DFT results

PBE predicts that HfVNbN3 in I4mm has a near-Fermi-level density of states (DOS, window half-width ≈ 0.2 eV) of 0.543 states/eV per atom.

r2SCAN gives LaPd3S4 in Pm-3n a mean linear thermal expansion coefficient at 300 K within the full quasi-harmonic approximation (r2SCAN) of 9.0 ×10⁻⁶ K⁻¹ and a r²SCAN fraction of the positive part of CTE(300 K) compensated by modes with γ_i < 0 of 1 %.

r2SCAN predicts that Pd2CuIn in P-6m2 (in the unit cell of Ag2CuIn) has an average nearest-neighbor distance of 2.820 Å and an average distance from the Pd site to its 12 nearest neighbors of 2.917 Å.

Experimentally, TlF (Pbcm) has a formation enthalpy of -324.7 kJ/mol (298 K). r2SCAN predicts that thallous fluoride in Pmmn has an enthalpy of formation of -1.82 eV per atom.

r2SCAN, of the electrons alone predicts that YZnAsO in P4/nmm has a birefringence magnitude of 0.430 and a refraction index of 2.972.

Experimentally, CdSiP2 (I-42d) has a size of the birefringence of 0.05 (at 1060 nm, optically negative) and a refractive index of 3.414 (at 632.8 nm, in the basal plane, 300 K). r2SCAN, of the electrons alone, at long wavelengths predicts that cadmium silicon phosphide in Pmc2_1 has a birefringence magnitude of 0.106 and a refraction index of 3.069.

PBE gives an atomically thin sheet of arsenic(III) selenide a CBM depth below vacuum of 4.51 eV.

PBEsol predicts that Mg2Pd in I4/mcm has a lowest principal resistivity ρ_min at 300 K (phonon scattering only) of 6.02 uOhm cm, a resistivity anisotropy ρ_max/ρ_min of 2.00, a phonon-limited electrical resistivity at 77 K from the Ziman formula of 1.09 uOhm cm, a phonon-limited TCR at 300 K of 0.37 % per K, a Drude relaxation time at 300 K of 25.6 fs and a plasma frequency (PBEsol) of 5.15 eV.

r2SCAN with spin-orbit coupling predicts that BaPtGe3 in I4mm has a Fermi-surface-averaged spin splitting in r²SCAN of 118 meV.

HSE06 predicts that Li6Mg5In4Cl20 in I4/mmm has a theoretical energy band gap of 4.53 eV.

PBEsol predicts that Sr3Ga3SiGe2H3 in R3 (remark: doubtful) has a low-frequency dielectric constant of 22.3.

PBE gives PrAlSi in I4_1md (spin polarization neglected) a ρ_calc of 4.91 g/cm3 and a density of states at the Fermi level of 0.07 per eV per atom.

r2SCAN gives Ca2YH2F5 in P3m1 an atomic volume of 12.0 Å^3/atom.

MACE-MPA-0 (machine-learned potential) predicts that Ba2OI2 in Ibam has a softest optical mode frequency at q = 0 (negative if unstable) of 46.10 cm-1.

HSE06 defect energies in mass action predicts that WSe2 containing 10^20 Ta atoms/cm³, grown at 900 °C and anion richness 0.45 (0 = anion-poor, 1 = anion-rich) has a log10 p (cm^-3) of 19.16, a log₁₀ of the solute saturation concentration in cm⁻³ of 20.84 and a supersaturation expressed as a chemical potential difference of -0.551 eV.

r2SCAN+rVV10 predicts that RbBi2Br7 in P-1 has an enthalpy of formation of -1.07 eV per atom.